Simulation summary

chalcopyrite ZnSnAs2 in I-42d, No. 122, [110] axis strained uniaxially by +0.8%; PBEsol; volume 25 Å³/atom; vs expt.: unstrained ZnSnAs2 (I-42d): volume = 25.04 Å³/atom (diffraction)
monoclinic C12H16CdN2S8 in C2/m, No. 12, (010) plane strained biaxially by -0.8%; HSE06+D3(BJ); theoretical band gap 2.4 eV
rhombohedral YAu4Zn3 in R-3m, No. 166; PET-MAD-S 1.6 (machine-learned potential); elastic constant C44 20.91 GPa; Poisson's ratio (Hill average) 0.391; longitudinal speed of sound in a polycrystal 3.214 km/s; transverse speed of sound in a polycrystal 1.359 km/s; elastic Debye temperature 174.8 K
tetragonal BaHI in P4/nmm, No. 129; GLLB-SC; hole mass (harmonic mean over directions) 0.768 m_e
Nb2AgTe4 in P3m1; r2SCAN+rVV10; volume 26 Å³/atom
trigonal Mn4B2S6O25 in P-3, No. 147; r2SCAN+U; volume 12 Å³/atom
monoclinic SrAgNpTe3 in P2_1/m, No. 11, 237Np Mössbauer spectrum; r2SCAN+rVV10; isomer shift against NpAl2 (Np) 25 mm/s
tetragonal Ba3GeS5 in I4/mcm, No. 140; r2SCAN+rVV10; highest phonon frequency 447 cm-1; highest longitudinal phonon frequency at gamma 447 cm-1; mean phonon frequency 165 cm-1; Debye temperature of the mean phonon frequency 317 K; widest phonon gap 161 cm-1; zero point energy 30.7 meV/atom
tetragonal YCu2Si2 in I4/mmm, No. 139; r2SCAN (remark: without LO-TO splitting); top optical phonon 448 cm-1
AgIn3P2Se2 in P-4m2, interstitial H, in the growth that favours it most; r2SCAN+rVV10 with HSE06 band edges; formation energy with Fermi level in mid gap 1.25 eV
monoclinic TlGeAsO4 in P2_1/m, No. 11; r2SCAN+rVV10; hole mass (along b) 1.3 m_e; hole mass (at 2° from a) 2.7 m_e; hole mass (at 2° from the normal to the ab plane) 5.6 m_e
cubic Rb3AlH6 in Fm-3m, No. 225; r2SCAN; volume 17 Å³/atom
film of TaN(11-20) (P-6m2) on NiPS3(001) (C2/m); r2SCAN+rVV10 with HSE06 band edges (remark: this method failed a lab check: a barrier's change between two metals on one substrate); electron barrier 0.99 eV; hole barrier 2.00 eV
rhombohedral ordered Ta0.5Nb0.5C in R-3m, No. 166; r2SCAN; colour CIELAB (L*) 75; colour CIELAB (a*) 5; colour CIELAB (b*) 20; colour CIELAB (C*) 21
hexagonal Ni2TaAl in P6_3/mmc, No. 194; r2SCAN; field gradient Vzz (Ni) 0.12 ×10²¹ V/m²; field gradient's asymmetry (Ni) 0.00; quadrupole coupling size (Ni) 0.470 MHz; highest NQR line (Ni) 0.235 MHz; field gradient Vzz (Ta) -27.1 ×10²¹ V/m²; field gradient's asymmetry (Ta) 0.00
RbKZn2Cl6 in C2/c; r2SCAN+rVV10; energy above hull 46 meV/atom; cohesive energy 3.07 eV/atom; density 2.45 g/cm³
tetragonal HfTi2V in P4/mmm, No. 123; r2SCAN; plasma frequency 3.59 eV; rms Fermi velocity 2.97 ×10⁵ m/s; resistivity times mean free path 12.1 ×10⁻¹⁶ Ω m²; lowest plasma frequency 3.26 eV; highest plasma frequency 3.74 eV; resistivity times mean free path along best axis 10.9 ×10⁻¹⁶ Ω m²
monoclinic CdBi in C2/m, No. 12; r2SCAN+D4; energy of formation 0.0 eV/atom
triclinic Ti2Ta4Nb in P-1, No. 2; r2SCAN; reflectance (450 nm) 48 %; reflectance (550 nm) 48 %; reflectance (633 nm) 55 %; reflectance (650 nm) 58 %
tetragonal Ruddlesden-Popper Sr3Hf2O7; r2SCAN; electron mass (in the ab plane) 0.36 m_e; electron mass (along c) 27 m_e
GeS2 in I-42d, +3% uniaxial strain along [001]; HSE06; mean transverse strain -1.575 %
BaLaTe2 in R-3m; PBEsol; volume 36 Å³/atom
orthorhombic BaAg2Te2 in Pnma, No. 62; r2SCAN+rVV10; density 6.81 g/cm³; energy above competing phases -23 meV/atom; cohesive energy 3.63 eV/atom
trigonal PtCrPaO6 in P-31c, No. 163; r2SCAN; field gradient Vzz (Cr) -0.009 ×10²¹ V/m²; field gradient's asymmetry (Cr) 0.00; quadrupole coupling size (Cr) 0.033 MHz; highest NQR line (Cr) 0.017 MHz; field gradient Vzz (O) 13.1 ×10²¹ V/m²; field gradient's asymmetry (O) 0.51